Calculated properties

YGa [Cmcm]; MACE-MPA-0 (a learned potential that was trained on PBE), at its own relaxed structure and not DFT's; formation energy -0.7 eV atom⁻¹; vs experimental value: formation enthalpy -140 kJ/mol (powder, high-temperature direct synthesis calorimetry)
Fe₃SnSi [R-3m]; r²SCAN; formation energy -0.1 eV atom⁻¹
WO3 [Pm]; r²SCAN; formation energy -2.3 eV atom⁻¹; vs experimental value: WO3 (P21/c): formation enthalpy -201.45 kcal/mol (298 K, yellow form)
Ta2Ni2GeSi [Pmc21]; r²SCAN; formation energy -0.6 eV atom⁻¹
La₂SeCl₂ [R-3m]; r²SCAN+rVV10; formation energy -2.4 eV atom⁻¹
NiMnTi2O6 [R3]; r²SCAN+U; formation energy -2.7 eV atom⁻¹
MAX-phase Ti₂GaN; GGA-PBEsol; formation energy -1.3 eV atom⁻¹
RaTe₂O₆ [Cmcm]; r²SCAN; formation energy -1.7 eV atom⁻¹
BaHgGe₂O₆ [P2₁/c]; r²SCAN; formation energy -1.8 eV atom⁻¹
Sc₂Ni₂Zn [C2/c]; r²SCAN; formation energy -0.5 eV atom⁻¹
Ni₃Sn₂Sb [Immm]; r²SCAN; formation energy -0.2 eV atom⁻¹
CoNi₂Zn [I4/mmm]; LDA (remark: doubtful: it includes the strain energy of another functional's geometry); formation energy 0.0 eV atom⁻¹
RuSiO₅ [C2/m]; r²SCAN+U; formation energy -1.7 eV atom⁻¹
SnS2 [Pa-3]; r²SCAN+rVV10; formation energy -0.3 eV atom⁻¹; vs experimental value: SnS2 (hexagonal, P-3m1): formation enthalpy -153.6 kJ/mol (298.15 K)
Sn2Y2Cu2As3P [Cm]; PET-MAD-S 1.6 (machine-learned potential); formation energy -0.7 eV atom⁻¹
YSc₂Zn₂ [Cmcm]; r²SCAN; formation energy -0.3 eV atom⁻¹
LaFePoO₆ [P-31c]; r²SCAN+U; formation energy -1.9 eV atom⁻¹
Cs₂NiTe₂ [C2/m]; GGA-PBEsol; formation energy -0.7 eV atom⁻¹
Ca₅Bi₂O₂ [P4/mmm]; HSE (remark: doubtful: it includes the strain energy of another functional's geometry); formation energy -1.9 eV atom⁻¹
Ge₄As₂Te₇ [R-3m]; r²SCAN+rVV10; formation energy 0.0 eV atom⁻¹
Pd₂AuGaO₅ [P2₁/m]; r²SCAN; formation energy -0.9 eV atom⁻¹
Ga₇PBi₆ [I-4m2]; BEEF-vdW; formation energy 0.0 eV atom⁻¹
ScAgTe₂ [P-3m1]; vdW-DF2; formation energy -0.8 eV atom⁻¹
Sr₂CrOsO₆ [R-3]; r²SCAN+U; formation energy -2.5 eV atom⁻¹